Q: What does r2SCAN give for LiYbP4O12 in C2/c (at 600 K)?
A: The percentage ratio of third-order to harmonic forces under classical thermal sampling is 18, the four-phonon percentage of the total scattering rate of heat-carrying phonons is 21 and the tunnelling contribution as a percentage of thermal conductivity is 40.

Q: What does r2SCAN+rVV10 give for orthorhombic U2Fr2S5 in Cmce?
A: The CBM effective mass is 9.30 m_e.

Task: estimate the r2SCAN+rVV10 result for monoclinic C4H6O3 in P21/c.
Answer: number of electrons in occupied 2p states per C atom 2.6, carbon 2p band centre (filled states only, valence band top at zero) -4.42 eV, number of electrons in occupied 1s states per H atom 0.7, hydrogen 1s band centre (filled states only, valence band top at zero) -4.31 eV, number of electrons in occupied 2p states per O atom 4.6 and oxygen 2p band centre (filled states only, valence band top at zero) -3.05 eV

Task: estimate the r2SCAN+D3(BJ)-ATM result for the (110) face of cubic AlMo in Fd-3m (6.5 Å film).
Answer: workfunction 4.53 eV

Q: What does HSE06 give for LaCu3Pd4O12 in Im-3?
A: The maximum absolute site-projected moment within Cu spheres is 0.71 μB and the maximum absolute site-projected moment within Pd spheres is 0.12 μB.

Task: estimate the r2SCAN result for orthorhombic In2SrO4 in Pnma.
Answer: average frequency weighted by the Sr partial VDOS 152 cm^-1, average frequency weighted by the In partial VDOS 174 cm^-1 and average frequency weighted by the O partial VDOS 395 cm^-1

Q: What does HSE06+D3 give for NaCl-type LiH (remark: of the electrons alone, at long wavelengths)?
A: The optical index n is 2.03 and the optical birefringence is 0.000.
In the lab, it shows a refractive index of 1.9 (prism indices at 436-589 nm extrapolated to infinite wavelength).

Task: estimate the r2SCAN+rVV10 result for the (111) surface of PbBi3S6 in Cmc21.
Answer: surface energy per unit area 0.35 J/m^2